Simulation summary

According to r²SCAN+SOC, YCo9Si4 [I4/mcm] has a spin contribution to the magnetization of 0.69 T. In the lab, YCo9Si4 (I4/mcm) shows a net moment of 0.114 μB/atom (roughly, at 2 K, from an Arrott plot of magnetisation, on a polycrystal). At the r²SCAN+SOC level, YCo₂GeP [I4mm] shows a spin contribution to the magnetization of 0.22 T.